DFT results

We ran PBE+U on BaCo4SnO7 (I-4) and found that its D_calc is 5.80 g/cm^3. When RbReO3 (Pm-3m) is calculated with PBEsol with the coupling to phonons, the Sommerfeld coefficient is 4.47 mJ/(mol K²). We ran MACE-MPA-0 (machine-learned potential) on Mg6SnO7 (R-3m) and found that its incompressibility is 140 GPa. We ran r²SCAN on OsIr7Al8 (Pm-3m) and found that its formation energy from the elements is -1.0 eV/atom. When Ra3Ga3NbSi2O14 (P1) is calculated with r²SCAN, the formation energy from the elements is -2.8 eV/atom. When B2 TiRu (Pm-3m) is calculated with SevenNet-0 (machine-learned potential), the average volume per atom is 15 Å³ per atom. As measured, it has a volume of 14.42 Å³/atom (diffraction). When a substitutional mercury impurity at the indium site (Hg_In) in InGaAlP3 (P3m1) (1 out of 4) is calculated with GGA-PBEsol (remark: doubtful: the moment doesn't fit the electron count, so bands are partly filled on this k-mesh), the total spin moment ms of the cell is 0.548 Bohr magnetons and the maximum site-projected spin moment is 0.063 Bohr magnetons. When Rb2PbBr6 (I4/m) is calculated with r2SCAN+rVV10, the net magnetization is 0.0 μB/atom. We ran GGA-PBEsol on AuAg2Sb (P3m1) and found that its lowest q = 0 optical phonon frequency ν_opt (minus sign if imaginary) is 23.75 cm-1. We ran r²SCAN on CaP2O6 (C2/c) and found that its formation energy from the elements is -2.7 eV/atom. In the lab, CaP2O6 (amorphous) shows a formation enthalpy of -587 kcal/mol (298 K, glassy). When Ca4TiN4 (P-1) is calculated with GGA-PBE, the D_calc is 3.06 g/cm^3, the E_hull (compound itself excluded from the hull) is -50 meV atom⁻¹ and the cohesive energy is 4.93 eV/atom. We ran r2SCAN+U on Na2GeVO5 (P4/nmm) and found that its average volume per atom is 12 Å³ per atom. We ran r²SCAN on Ir3PtB4 (P6_3/mmc) and found that its average volume per atom is 11 Å³ per atom. We ran GGA-PBEsol on marcasite FeS2 and found that its average volume per atom is 13 Å³ per atom. When it is measured, the volume is 13.61 Å³/atom (diffraction). We ran r2SCAN+rVV10 on TlNbS3 (Pnma) and found that its net magnetization is 0.0 μB/atom. We ran GGA-PBEsol on Ti2YN (P6_3/mmc) and found that its formation energy from the elements is -0.9 eV/atom.